First-principles data

formula	symmetry	system	measured	method	result
CaCs2H6Ru	P-3m1, No. 164	-	-	HSE06	calculated smallest direct gap 2.54 eV; bandgap calculated with spin–orbit coupling (SOC) 2.38 eV
Li5O5Sb	C2/m, No. 12	-	-	HSE06	calculated smallest direct gap 5.31 eV; bandgap calculated with spin–orbit coupling (SOC) 4.96 eV; calculated minimum vertical band gap in the presence of SOC 5.32 eV
C4H4N4O2	P2_1/c, No. 14	-	-	r2SCAN+rVV10	calculated smallest direct gap 2.45 eV
Ba2HfO2S2	I4/mmm, No. 139	-	-	HSE06	calculated smallest direct gap 3.66 eV; bandgap calculated with spin–orbit coupling (SOC) 3.53 eV; calculated minimum vertical band gap in the presence of SOC 3.53 eV
Cu2MnSnSeS3	Cm	-	-	HSE06	calculated smallest direct gap 1.22 eV; bandgap calculated with spin–orbit coupling (SOC) 1.22 eV
Cu2O2Sr	I4_1/amd, No. 141	with r2SCAN cell and atomic positions	band gap = 3.2 eV (p-type)	GLLB-SC	calculated smallest direct gap 3.45 eV
Ba3Lu2MoO9	P-3m1, No. 164	-	-	r2SCAN	calculated smallest direct gap 1.93 eV
BaGaNO	Pca2_1, No. 29	-	-	HSE06	calculated smallest direct gap 3.06 eV; bandgap calculated with spin–orbit coupling (SOC) 3.05 eV
half-Heusler zirconium nickel tin	F-43m, No. 216	-	smallest direct gap = 1.0 eV (half-Heusler, single crystal, optical reflectivity with Kramers-Kronig analysis)	PBEsol	calculated smallest direct gap 0.89 eV
AgBr4Na2Rb	Cmcm, No. 63	-	-	HSE06	calculated smallest direct gap 4.16 eV; bandgap calculated with spin–orbit coupling (SOC) 4.09 eV
AcPuS4Tl2	P2/m, No. 10	-	-	HSE06	calculated smallest direct gap 2.51 eV
magnesium indium sulfide	R-3m, No. 166	-	-	HSE06	calculated smallest direct gap 1.97 eV; bandgap calculated with spin–orbit coupling (SOC) 1.93 eV
CaSnTe2	P4/mmm, No. 123	-	-	GW (G₀W₀@r2SCAN)	calculated smallest direct gap 0.62 eV; Z factor at the valence band edge 0.76; renormalisation factor Z at the conduction-band minimum 0.76; bandgap calculated with spin–orbit coupling (SOC) 0.35 eV; calculated minimum vertical band gap in the presence of SOC 0.35 eV
lanthanum zinc titanate	R-3, No. 148	-	La2ZnTiO6 (P21/c): band gap = 3.9 eV (powder, diffuse reflectance)	r2SCAN	calculated smallest direct gap 3.46 eV
Fr3H7Ru	Fmm2, No. 42	-	-	HSE06	calculated smallest direct gap 3.40 eV; bandgap calculated with spin–orbit coupling (SOC) 3.38 eV; calculated minimum vertical band gap in the presence of SOC 3.39 eV
half-Heusler NiPbTi	-	-	-	r2SCAN	calculated smallest direct gap 1.23 eV; bandgap calculated with spin–orbit coupling (SOC) 0.41 eV